Calculated properties

[r2SCAN meta-GGA] BaAl2ZrO6 (space group I-42m): volumetric mass density = 5.861 g/cm3, average nearest-neighbor distance = 2.017 Å, cell parameter a = 5.312 Å, cell length c = 7.602 Å, average distance from the Zr site to its 4 nearest neighbors = 2.130 Å
[r2SCAN meta-GGA] Mg2Al2B6O (space group R-3m), (10-17) surface: specific surface energy = 2.08 J m-2
[r²SCAN+D3(BJ)] palladium(IV) oxide (space group R-3m): electron band mass = 0.83 m_0
[r2SCAN meta-GGA] luzonite-type InGa3P4: modulus of rigidity = 50 GPa, E-modulus = 124 GPa
[HSE06 hybrid DFT] strontium dioxide (space group C2/c), F replacing O (FO): (+/0) level relative to the valence band maximum = 1.34 eV, (+/0) level's depth below the conduction band minimum = 3.84 eV, (0/−) level relative to the valence band maximum = 1.72 eV, (0/−) level's depth below the conduction band minimum = 3.45 eV
[HSE06 hybrid DFT] C16H8F6 (space group C2/c): theoretical min. direct gap = 4.06 eV, bandgap calculated with spin–orbit coupling (SOC) = 4.06 eV
[rev-vdW-DF2] CdI2-type palladium ditelluride: lowest optical-branch frequency at the BZ center (negative for an imaginary mode) = 75.01 cm-1
[r²SCAN+U] Al1 Cu1 F7 Na2 (space group Imma): cell volume per atom = 11.8 Å³/atom
[HSE06 hybrid DFT] Co1 Mg1 O2 (space group P21/m): phonon mean-free-path at a normalised accumulated thermal conductivity of 0.5 at room temperature (Peierls–Boltzmann equation, HSE06) = 89.3 nm, four-phonon scattering fraction for heat-carrying phonons at room temperature (BTE, HSE06) = 4.8 %
[r2SCAN meta-GGA] Al18 Mg3 W2 (space group Fd-3m): absorption cross section per particle volume (C_abs/V) for a small sphere immersed in water, 400 to 700 nm = 8.3 μm²/μm³, absorption cross section per particle volume (C_abs/V) for a small sphere immersed in water, 700 to 1350 nm = 2.7 μm²/μm³
[r²SCAN+U] ZnMnF4 (space group Cc): magnetic moment per atom = 0.00 Bohr magnetons per atom
[r2SCAN meta-GGA] Co2Si3 (space group P-3m1): D(EF) = 0.32 per eV per atom
[r2SCAN meta-GGA] Co1 O3 P1 Sc1 Sr2 (space group P4/nmm): one-dimensional r.m.s. amplitude of vibration of strontium atoms at 0 K = 0.041 Å, one-dimensional r.m.s. amplitude of vibration of cobalt atoms at 0 K = 0.041 Å, one-dimensional r.m.s. amplitude of vibration of scandium atoms at 0 K = 0.039 Å, one-dimensional r.m.s. amplitude of vibration of phosphorus atoms at 0 K = 0.047 Å, one-dimensional r.m.s. amplitude of vibration of oxygen atoms at 0 K = 0.065 Å
[r2SCAN meta-GGA] La2Pd2SbP (space group P-6m2): mean Bader charge on lanthanum atoms = 1.65 e, mean Bader charge on palladium atoms = -0.73 e, mean Bader charge on antimony atoms = -0.70 e, mean Bader charge on phosphorus atoms = -1.14 e
[r2SCAN meta-GGA] Fe2 Se8 Ta11 (space group Pnnm): distance between the nearest iron and tantalum atoms = 2.49 Å, distance between the nearest tantalum and selenium atoms = 2.54 Å
[r2SCAN meta-GGA] Ta2Co2InSb (space group I-42d): electric field gradient (EFG) Vzz at antimony nuclei = 1.49 ×10²¹ V/m², (Vxx − Vyy)/Vzz at the Sb site = 0.00, absolute value of eQV_zz/h at the antimony nucleus = 19.5 MHz, highest pure quadrupole resonance frequency of antimony = 5.86 MHz
[PET-OMat-S (machine-learned potential)] Al4 Fe1 Mn3 (space group P4/mmm) (remark: doubtful: it relaxed to a cell whose proportions differ from the given one's by over 8%): ΔHf = -0.30 eV per atom
[r²SCAN+rVV10] Ga1 S6 Y3 (space group Cmc21): magnetic moment per atom = 0.00 Bohr magnetons per atom
[r²SCAN+U] (01-12) Co1 F6 Hf1 surface (space group R-3m), top layer a half layer of F, then CoHfF4: offset of the empty surface band minimum below the bulk CBM = 0.41 eV, directionally averaged tensile surface stress = 1.1 N/m
[HSE06 hybrid DFT] Ag6 F12 Li1 (space group P-1): theoretical min. direct gap = 0.55 eV
[r²SCAN+rVV10 with HSE06 band edges] film of hexagonal YCu5 (10-10) on anticotunnite Cs2S (101) (remark: this method failed a lab check: a barrier's change between two metals on one substrate): n-SBH = 1.71 eV, p-SBH = 1.51 eV
[r²SCAN+U] cerous oxide (space group Ia-3): mean Bader charge on cerium atoms = 2.09 e, mean Bader charge on oxygen atoms = -1.39 e
[r²SCAN with HSE06 band edges] Er1 H2 K3 O10 Si3 (space group Pnma), O-site vacancy (VO), defect on 8d at 0.13, 0.02, 0.91, under the growth conditions where it forms most easily (remark: further charges may be stable): formation energy at the VBM for charge state +2 = -3.90 eV, formation energy at the VBM for charge state 0 = 1.96 eV
[HSE06+BSE] HgCN2 (space group P21/c): binding energy Eb of the lowest-energy direct exciton = 0.596 eV, real part of the complex refractive index at 589 nm with excitonic effects = 2.272
[r²SCAN with HSE06 band edges] zinc aluminate spinel, interstitial Zn (Zn_i), in the growth regime where the defect forms most readily (remark: further charges may be stable): formation energy (EF = Eg/2) = 3.56 eV
[r2SCAN meta-GGA] Co1 Cr1 Zr1 (space group Amm2): first-neighbor distance r(Cr–Cr) = 2.42 Å, first-neighbor distance r(Co–Co) = 2.44 Å, distance between the nearest chromium and cobalt atoms = 2.52 Å, distance between the nearest zirconium and cobalt atoms = 2.89 Å, distance between the nearest zirconium and chromium atoms = 2.89 Å
[r²SCAN+U and HSE06] Ni1 O6 Rh1 Ta1 (space group P42nm): elastic modulus c11 = 255 GPa, elastic modulus c12 = 179 GPa, elastic modulus c13 = 155 GPa, elastic modulus c33 = 372 GPa, elastic modulus c44 = 102 GPa, elastic modulus c66 = 190 GPa
[r2SCAN meta-GGA] Ir1 Ni1 Zr1 (space group P63/mmc) (remark: metallic, and in good metals electrons carry most of the heat): Pugh's ductility index (B/G) = 3.12, speed of sound (longitudinal) = 5.00 km/s, vt = 2.37 km/s, mean acoustic wave velocity = 2.66 km/s, Debye temperature = 322 K, minimum lattice thermal conductivity = 0.89 W/(m K)
[r2SCAN meta-GGA] Ba4NbAs4 (space group P42/nmc): Curie temperature = 95 K, magnetic ordering temperature in the mean-field approximation = 118 K, Weiss constant θ = 118 K, total magnon bandwidth W_mag = 93 meV
[DFT (PBEsol)] Br4 I2 K2 Li1 Sc1 (space group I4/m): hole effective mass (harmonic mean over directions) = 1.701 m_0, G_VRH = 10.52 GPa, aggregate Young's modulus Y (VRH) = 26.82 GPa, stiffness matrix element C11 = 36.83 GPa, stiffness matrix element C12 = 10.55 GPa, stiffness matrix element C13 = 12.11 GPa
[HSE06 hybrid DFT] scheelite-type YVO4 (space group I41/a), -4.5% uniaxial strain along [001]: cell volume per atom = 11.5 Å³/atom [experiment: unstrained YVO4 (I41/amd): volume 13.28 Å³/atom (diffraction)]
[r2SCAN meta-GGA] PdGa4Al (space group I4/mcm): Pd 4d orbital occupancy per atom = 9.2, occupied Pd 4d band center relative to the Fermi level = -4.59 eV, Ga 4s orbital occupancy per atom = 1.1, occupied Ga 4s band center relative to the Fermi level = -6.09 eV, Ga 4p orbital occupancy per atom = 2.0, occupied Ga 4p band center relative to the Fermi level = -4.00 eV